Computed values

| crystal | symmetry | method | volume [Å³ per atom] | experimental value |
|---|---|---|---|---|
| rhombohedral KAsO$_{3}$ (potassium metaarsenate) | R$\bar{3}$ | DFT-r2SCAN | 19.2 | KAsO3 (P21/c): volume = 17.39 Å³/atom (300 K, diffraction) |